Y3In in P63/mmc by DFT (r2SCAN) → density 5.43 g/cm³, energy above competing phases 20 meV/atom, cohesive energy 4.04 eV/atom, states at Fermi level 0.76 per eV per atom
cubic LiCa₂RhH₆ in #225 by DFT (r2SCAN) → net moment 0.00 μB per atom
cubic Na₂Te in #225, [110] axis strained uniaxially by +1.6% by SCAN → volume 32.1 Å³ per atom [measured: unstrained Na2Te (Fm-3m): volume 32.60 Å³/atom (diffraction)]
trigonal CrAsBr in #156, isolated sheet, 1-layer by rev-vdW-DF2 → cleavage energy 0.37 J/m²
trigonal SrAlSiH in #156 by DFT (r2SCAN) → computed least direct gap 1.49 eV
orthorhombic perovskite MgGeO₃ by DFT (r2SCAN) → energy of formation -2.25 eV per atom [measured: MgGeO3 (phase not stated): formation enthalpy -1208.3 kJ/mol, or -2.5046 eV/atom (298 K)]
β′-AuZn, [111] axis strained uniaxially by -0.5% by DFT (PBEsol) → lattice constant a 3.126 Å, density 14.26 g/cm³, mean distance to the nearest neighbour 2.696 Å, shortest distance from Au to its first shell of neighbours 2.696 Å, longest distance from Au to its first shell of neighbours 2.712 Å, mean transverse strain 0.153 % [measured: unstrained AuZn (β' cP2, Pm-3m): a = 3.15 Å]
monoclinic ordered CsGe₀.₅Si₀.₅ in #5 by DFT (r2SCAN) → energy of formation -0.23 eV per atom
hexagonal K₂GeF₆ in #186 by DFT (r2SCAN) → density 3.38 g/cm³, energy above competing phases -64 meV/atom, cohesive energy 4.20 eV/atom [measured: K2GeF6 (hexagonal): density 3.32 g/cm³]
orthorhombic RbTaTe₃ in #20 by DFT (r2SCAN) → net moment 0.00 μB per atom
B3 BeSe by DFT (r2SCAN) → electronic permittivity 5.58 [measured: electronic permittivity 6.1]
tetragonal Sc₂ON in #141 by DFT (r2SCAN) → volume 11.2 Å³ per atom
orthorhombic Sr₃AlAs₃ in #64 by DFT (PBE) → hole mass (harmonic mean over directions) 0.474 m_e
Dy3HgC in Pm-3m by r2SCAN+rVV10 (remark: 4f moments left out) → largest atomic moment 0.15 μB, magnetisation 0.09 T, size of the spin polarisation at Fermi level 68 %, lead of parallel spins over the best other order 31 meV per magnetic atom
rosiaite-type MnSb₂O₆ by hybrid DFT (HSE06) → computed band gap 2.84 eV [measured: MnSb2O6 (P321): band gap 1.78 eV (nanostructure, photoacoustic spectroscopy)]
zinc-blende InP in #216, [110] axis strained uniaxially by +2.4% by DFT (PBEsol) → bulk modulus 64 GPa [measured: unstrained InP (cubic, F-43m): bulk modulus 71 GPa]
tetragonal LiCoF₄ in #109, element: Co by r2SCAN+U+V (U and V by linear response) → largest moment of an atom by r2SCAN+U+V 3.12 μB
LuAu4Al4 in P4/mmm by DFT (PBE) → volume 18.3 Å³ per atom
cubic La₂FeAlO₆ in #225 by DFT (r2SCAN) → volume 11.4 Å³ per atom
tetragonal CdHgSnTe₄ in #82 by GLLB-SC → hole mass (harmonic mean over directions) 0.114 m_e
MgMn4S6 in R-3 by DFT (PBEsol) → net moment 0.03 μB per atom
tetragonal BaY₃H₆ in #99 by DFT (r2SCAN) → density 4.21 g/cm³, energy above competing phases 51 meV/atom, cohesive energy 3.51 eV/atom, states at Fermi level 0.29 per eV per atom
trigonal NiAuTe₂ in #164, non-spin-polarized by DFT (r2SCAN) → density 9.86 g/cm³, cohesive energy 3.17 eV/atom, states at Fermi level 0.62 per eV per atom
rock-salt CsBr by DFT (PBE) → Poisson's ratio (Hill average) 0.288, longitudinal speed of sound in a polycrystal 2.216 km/s, transverse speed of sound in a polycrystal 1.209 km/s, elastic Debye temperature 108.8 K [measured: CsBr (CsCl structure, Pm-3m): longitudinal speed of sound 2.464 km/s (polycrystal, derived from elastic constants and density, VRH average); CsBr (CsCl type, Pm-3m): Poisson's ratio 0.262 (single crystal, 298 K, Hill average of single-crystal constants, ultrasonic pulse), transverse speed of sound 1.413 km/s (single crystal, 286 K, Hill average of single-crystal constants, ultrasonic pulse); CsBr (Pm-3m): Debye temperature 125 K]